Computed values

Task: estimate the r²SCAN+U result for orthorhombic RaCuO₂ in No. 63.
Answer: largest spin moment within a sphere 0.54 μB

Task: estimate the r²SCAN+D3(BJ) result for monoclinic C₂Br₄S₂ in No. 14.
Answer: formation energy 0.11 eV/atom

Q: What does DFT-r2SCAN give for cubic MnNi₄Pt in No. 216?
A: The states at the Fermi level is 0.95 per eV per atom.

Q: What does DFT-r2SCAN give for trigonal CsMgCoH₆ in No. 149?
A: The field gradient Vzz (Cs) is -16.6 ×10²¹ V/m², the field gradient's asymmetry (Cs) is 0.00, the quadrupole coupling size (Cs) is 1.38 MHz, the highest NQR line (Cs) is 0.295 MHz, the field gradient Vzz (Mg) is 3.02 ×10²¹ V/m² and the field gradient's asymmetry (Mg) is 0.00.

Q: What does optB88-vdW give for tetragonal WRu₃Al₂ in No. 123?
A: The elastic constant C33 is 346.4 GPa, the elastic constant C44 is 117.9 GPa, the Poisson's ratio (Hill average) is 0.309, the longitudinal speed of sound in a polycrystal is 5.859 km/s, the transverse speed of sound in a polycrystal is 3.079 km/s and the elastic Debye temperature is 424.9 K.

Q: What does r²SCAN+rVV10 shifted to the HSE06 gap give for LiZnBr3 in P21/m?
A: The onset of direct absorption at 1 per μm is 4.81 eV, the calculated onset above band gap is 0.07 eV, the onset of direct absorption at 10 per μm is 5.48 eV, the direct absorption at 589 nm is 0.00 per μm and the efficiency of an ideal solar cell 0.5 μm thick by direct absorption is 0.0 %.

Task: estimate the DFT-PBEsol result for tetragonal Fe₂Co₄AlGaC₂ in No. 139 (remark: doubtful: the cell and its end members may not have kept one structure).
Answer: energy of mixing from FeCo2AlC and FeCo2GaC in the P4/mmm structure 1.447 meV/atom

Q: What does DFT-r2SCAN give for rhombohedral Zr₂CO in No. 166?
A: The unscreened plasma energy of free electrons is 5.86 eV, the least unscreened plasma energy over polarisations is 3.50 eV, the lowest plasmon is 9.37 eV, the plasmonic quality −ε1/ε2 at 633 nm is 0.32, the sunlight absorbed by an opaque piece is 33 % and the daylight through a 10 nm film is 40 %.

Task: estimate the r²SCAN+rVV10 result for glassy Ge₂₇S₂₃Se₅₀ (remark: a learned potential made the glass).
Answer: density 3.66 g/cm³

Task: estimate the DFT-r2SCAN result for trigonal InAl₅N₄P₂ in No. 156.
Answer: volume 13.9 Å³/atom

Q: What does DFT-r2SCAN give for monoclinic GaAlN₂ in No. 8?
A: The hole mass (harmonic mean over directions) is 0.605 m_e.

Task: estimate the r²SCAN+rVV10 result for LiTlSe2 in I-42d.
Answer: electron mass (in the ab plane) 0.22 m_e and electron mass (along c) 0.27 m_e

Task: estimate the DFT-PBEsol result for HfCr5Ga2 in P-4m2.
Answer: volume 12.9 Å³/atom

Q: What does r²SCAN with HSE06 band edges give for a Mn atom occupying a Ti lattice site in sillenite-type Bi₁₂TiO₂₀?
A: The zero phonon line (hole capture at charge -2) is 2.11 eV.

Task: estimate the DFT-r2SCAN result for rankinite (Ca₃Si₂O₇).
Answer: volume 13.4 Å³/atom
As measured, it has a volume of 13.35 Å³/atom (diffraction).

Q: What does DFT-PBEsol give for tetragonal RbNaCa₂P₂ in No. 99?
A: The lowest optical phonon at the zone centre (negative if imaginary) is 23.20 cm⁻¹.